* Ge2Ru2Sr in I4/mmm: PBEsol with the coupling to phonons Sommerfeld coefficient γ 5.18 mJ/(mol K²)
* ZrTiN2 in Cmmm, +1% biaxial strain in the (010) plane: DFT (PBEsol) calculated band gap 0.00 eV
* C4Ta3Zr in Pmmm: MS2 (remark: doubtful: it includes the strain energy of another functional's geometry) formation energy -0.68 eV/atom
* molybdenum monophosphide in P-6m2, ε_[0001] = +1.6%, uniaxial: DFT (r2SCAN) volume 14.5 Å³/atom; vs measured: unstrained MoP (P-6m2): volume = 14.35 Å³/atom (diffraction)
* chromic chloride in P63/mcm: r2SCAN+U net magnetic moment 0.00 μB/atom; vs measured: CrCl3 (rhombohedral low-temperature phase, R-3): saturation moment per atom = 0.75 μB (in a saturating field, 2 K, magnetization)
* fcc lanthanum metal in Fm-3m: DFT (PBE) density of states within about 0.2 eV of the Fermi level 1.935 states/eV per atom, mean Fermi velocity 3.920 10⁵ m/s, shear modulus (Hill average) 14.92 GPa, Young's modulus (Hill average) 37.35 GPa, elastic constant C11 38.20 GPa, elastic constant C12 18.49 GPa; vs measured: C11 = 34.5 GPa (fcc, single crystal, 298 K, metastable fcc phase), C12 = 20.4 GPa (fcc, single crystal, 298 K, metastable fcc phase); La (P63/mmc): Young's modulus = 37.46 GPa (polycrystal, 298 K); La (α, dhcp, P63/mmc): shear modulus = 14.3 GPa
* AsPdRh in P4/nmm: r2SCAN+rVV10 density 10.25 g/cm³, energy above competing phases 7 meV/atom, cohesive energy 4.94 eV/atom, states at Fermi level 0.13 per eV per atom
* S3ScTb in Pnma: DFT (r2SCAN) (remark: without LO-TO splitting) highest zone-center phonon frequency 360 cm-1
* Sb2OSe2 in P21/m: vdW-DF-cx net magnetic moment 0.00 μB/atom
* AgGdO2 in R-3m: DFT (r2SCAN) formation energy -2.38 eV/atom
* three-coordinate F in the HfO2 layer of a HfO2 (3 nm)/SiO2 (1.6 nm) gate stack with an interface dipole of −0.2 V: VASP (PBEsol, Makov-Payne) binding energy 0.000 eV, log10 of the threshold drift in mV -0.318, log10 of the gate leakage in A/cm² -4.73, log10 of the telegraph noise in µV 2.25
* AlCY in Cmcm: DFT (r2SCAN) density 4.32 g/cm³, energy above competing phases -4 meV/atom, cohesive energy 5.62 eV/atom, states at Fermi level 0.12 per eV per atom
* strontium thioaluminate in I-4: an estimate of Eu²⁺'s light (r2SCAN+U ΔSCF and a learned potential's force constants, scaled to measurement) estimated energy of Eu²⁺'s 5d-4f emission 2.69 eV
* Ca2FeReO6 in P21/c: DFT (r2SCAN) formation energy -2.42 eV/atom
* AgC2O6Rh in R-3c: r2SCAN+D4 density 5.10 g/cm³, energy above competing phases -8 meV/atom
* B3Li2Rh6 in P-6m2: DFT (r2SCAN) net magnetic moment 0.00 μB/atom
* silver bismuth diselenide in P63mc: r2SCAN+rVV10 volume 24.6 Å³/atom; vs measured: AgBiSe2 (R-3m): volume = 24.77 Å³/atom (diffraction)
* AlNaS4Si in I-4: DFT (r2SCAN) density 2.16 g/cm³
* Mg3CTe in Pm-3m, +2.4% biaxial strain in the (001) plane, other dimensions held: DFT (PBEsol) (remark: doubtful) static dielectric constant 33.5
* Rb2SF6 in C2/m: DFT (r2SCAN) net magnetic moment 0.00 μB/atom
* NiCuRu in P3m1: RPBE (remark: doubtful: it includes the strain energy of another functional's geometry) formation energy 0.20 eV/atom
* UNbO4Cl2 in P21/m: r2SCAN+rVV10 calculated least direct gap 1.10 eV
* Fe2Hf3IrSb3 in Imm2: DFT (PBE) formation energy -0.54 eV/atom
* CuMn2O4 in I41/amd: DFT (r2SCAN) largest atomic moment 2.98 μB, magnetisation 0.00 T, size of the spin polarisation at Fermi level 0.0 %, lead of parallel spins over the best other order -8 meV per magnetic atom
* AsNiSc2 in Amm2: DFT (r2SCAN) density 5.25 g/cm³, energy above competing phases 38 meV/atom, states at Fermi level 0.44 per eV per atom
* Fe3Mn4S8 in I-4m2: r2SCAN+rVV10 density 3.50 g/cm³, cohesive energy 4.36 eV/atom
* ordered Sc0.5Al0.5N in P3m1, -1.5% (0001) biaxial strain: DFT (PBEsol) (remark: doubtful) hole mass (harmonic mean over directions) 3.199 m_e
* AlCoCuNb in P4mm: MACE-MPA-0 (machine-learned potential) formation energy -0.26 eV/atom
* neodymium oxycyanamide in P-3m1: r2SCAN+rVV10 density 5.49 g/cm³, energy above competing phases -54 meV/atom
* As3CuTi5 in P63/mcm: DFT (r2SCAN) density 6.48 g/cm³, energy above competing phases 56 meV/atom, cohesive energy 4.82 eV/atom, states at Fermi level 0.48 per eV per atom
* HfTiN in Pmn21: PET-OMat-S (machine-learned potential) bulk modulus 188 GPa
* ordered NbIBr2.5Cl0.5 in P1: DFT (r2SCAN) calculated band gap 0.98 eV